Computed values

According to r²SCAN, an interstitial N atom (N(i)) in Al5 Ge1 [#65] has a binding energy for single-N insertion of 1.09 eV, an effective volume of one added nitrogen atom of 12.1 Å³ and a change in the cell's net magnetic moment due to a single nitrogen interstitial of 0.00 μB.
According to r2SCAN+rVV10, Am1 I2 S2 [#2] has an average Bader volume per Am atom of 19.9 Å³, an average Bader volume per S atom of 27.3 Å³ and an average Bader volume per I atom of 46.0 Å³.
At the r²SCAN level, Ba1 Cu1 P1 [#187] shows a mh* (ab plane) of 0.21 m_e and a hole mass parallel to the c-axis of 1.2 m_e.
At the r²SCAN level, Ba6Re2ON6 [R-3] shows a modulus of the rhenium nuclear quadrupole coupling e²Qq/h of 3414 MHz, a maximum rhenium nuclear quadrupole resonance (NQR) frequency of 1024 MHz, a principal component of the electric field gradient at the oxygen site of 0.19 ×10²¹ V/m², a quadrupole asymmetry parameter for oxygen of 0.00, a modulus of the oxygen nuclear quadrupole coupling e²Qq/h of 0.115 MHz and a maximum oxygen nuclear quadrupole resonance (NQR) frequency of 0.035 MHz.
According to r²SCAN, TiTa3B8 [P6/mmm] has a mean atomic volume of 9.0 Å3/atom.
According to r2SCAN+rVV10, C10H21Br2N3 [#4] has a 46 component of the elastic stiffness tensor in Voigt notation of -1.2 GPa.
According to DD-RSH-CAM, the Se vacancy (V(Se)) in Se2 Si1 [#14] (Wyck. 4e, frac. coords [0.16, 0.03, 0.2]) (remark: further charges may be stable) has a trap level Et − Ev (0/2+) of 0.62 eV and a trap depth Ec − Et (0/2+) of 3.14 eV.
According to r²SCAN, the neutral N vacancy (V(N)) in Hf1 N2 Ti1 [#123] (N-rich growth, Wyckoff site 1b at x = 0, y = 0, z = 0.5) has an unrelaxed defect formation energy of 3.26 eV and a change in total magnetic moment of 0.0 μB.
At the r2SCAN + spin-orbit coupling level, hole transport in Al1 Bi1 O3 [#26] shows a maximum power factor divided by relaxation time at 300 K with a Seebeck coefficient magnitude of at least 100 μV/K of 3.5 ×10¹⁰ W/(m K² s).
At the SevenNet-0 (machine-learned potential) level, Ti3Pb [Cmcm] (remark: doubtful) shows a formation enthalpy of -0.12 eV per atom.
According to r²SCAN, Hf1 In1 Rh2 [#225] has a mean atomic volume of 16.7 Å3/atom.
According to HSE, cubic Y2O3 has a calculated Eg of 5.65 eV. Experimentally, it has a band gap of 5.6 eV (cubic).
At the r²SCAN level, Co4 Ni3 Pt1 [#51] shows a calculated energy gap including spin-orbit interaction of 0.00 eV.
According to r²SCAN, Ca2 N2 Rh1 [#139] has a mass per unit volume of 4.43 g/cm³.
At the r²SCAN level, Al3 As1 In1 P3 [#156] (in the InAl3P3Sb lattice) shows a softest optical mode frequency at q = 0 (negative if unstable) of 61.64 cm-1.
At the r2SCAN+rVV10 level, the (118) surface of BaMgBi2 [I4/mmm] shows a surface energy per unit area of 0.64 J/m^2.
At the r²SCAN level, the (110) TiNiSi-type NbOsSi surface shows a work function φ of 4.37 eV.
According to r²SCAN, Cd1 S3 Te1 Zn3 [#8] (uniaxial strain ε = +1.5% along [100]) (remark: without LO-TO splitting) has a maximum zone-center phonon frequency (no LO-TO splitting) of 302 cm-1.
According to r²SCAN, La8C3N [P63mc] has a bulk resistivity times mean free path along the axis where the product is largest of 117 ×10⁻¹⁶ Ω m².
At the r2SCAN+rVV10 with HSE06 band edges level, an interstitial H atom (H(i)) in 3R-WSe2 (in the growth regime where the defect forms most readily) shows a formation energy with the Fermi level at midgap of 1.68 eV.
At the RPA+ on HSE06's orbitals level, In migration by the vacancy mechanism in MgO (rock-salt, on Mg's site, paired with a vacancy of Mg, charge -1) (remark: this method missed its lab check) shows a migration energy barrier for 3D percolation of 2.35 eV.
At the r2SCAN+rVV10 level, Ga1 I12 Sc7 [#148] shows an occupation n_3d per Sc atom of 1.8, a band center ε_3d − E_VBM of occupied Sc states of -2.61 eV, an occupation n_4s per Ga atom of 1.3, a band center ε_4s − E_VBM of occupied Ga states of -6.62 eV, an occupation n_4p per Ga atom of 2.9 and a band center ε_4p − E_VBM of occupied Ga states of -1.74 eV.
According to r²SCAN, the neutral Co vacancy (V(Co)) in Co1 Ga2 Zr6 [#189] (Co-rich limit) has an E_form of 1.42 eV.
At the PET-MAD-S 1.6 (machine-learned potential) level, C1 Cd1 N2 [#166] shows a mean atomic volume of 13.2 Å3/atom. As measured, C1 Cd1 N2 (R-3m) has a volume of 13.10 Å³/atom (diffraction).
According to r2SCAN + spin-orbit coupling, Ag1 F4 O1 V1 [#14] (remark: The holes are so heavy that they may hop rather than move in bands, which the calculation assumes) has an intrinsic Seebeck coefficient along the direction of highest electrical conductivity at 900 K of 835 uV/K and a 900 K undoped thermopower along the axis of second-highest σ of 717 uV/K.
According to r²SCAN, herderite (CaBe(PO4)F) (600 K) has a lattice thermal conductivity along the a axis of 1.7 W/m·K, a κ_lat (b axis) of 2.7 W/m·K and a c-axis lattice thermal conductivity of 2.8 W/m·K.
At the r2SCAN+D3(BJ)-ATM level, C28H22O2S4 [#14] shows a mean atomic volume of 10.7 Å3/atom. Measurements on it find a volume of 10.96 Å³/atom (173 K, diffraction).
According to r²SCAN, the 119Sn Mössbauer parameters of Ag9 In2 Sn1 [#123] has a Sn Mössbauer shift δ (w.r.t. CaSnO3 or SnO2) of 2.11 mm/s and a QS(Sn) of -0.12 mm/s.
At the r²SCAN level, Ga3 Ge1 La2 [#69] shows a La 5d PDOS at EF (states/eV/La atom) of 0.71, a La 4f PDOS at EF (states/eV/La atom) of 0.063, a Ga 4s PDOS at EF (states/eV/Ga atom) of 0.010, a Ga 4p PDOS at EF (states/eV/Ga atom) of 0.14, a Ge 4s PDOS at EF (states/eV/Ge atom) of 0.008 and a Ge 4p PDOS at EF (states/eV/Ge atom) of 0.098.
According to r²SCAN, Co4 Ga5 Mn1 [#123] has a formation enthalpy of -0.18 eV per atom.
According to HSE, As1 S3 Y1 [#40] has an ion-clamped dielectric constant of 5.47, an optical index n of 2.34, a birefringence of 0.047, a sub-bandgap reflectance of 0.161 and an αe of 19.2 Å³ per formula unit.
According to r²SCAN, LiTaO2 [P63/mmc] has a formation enthalpy of -2.59 eV per atom.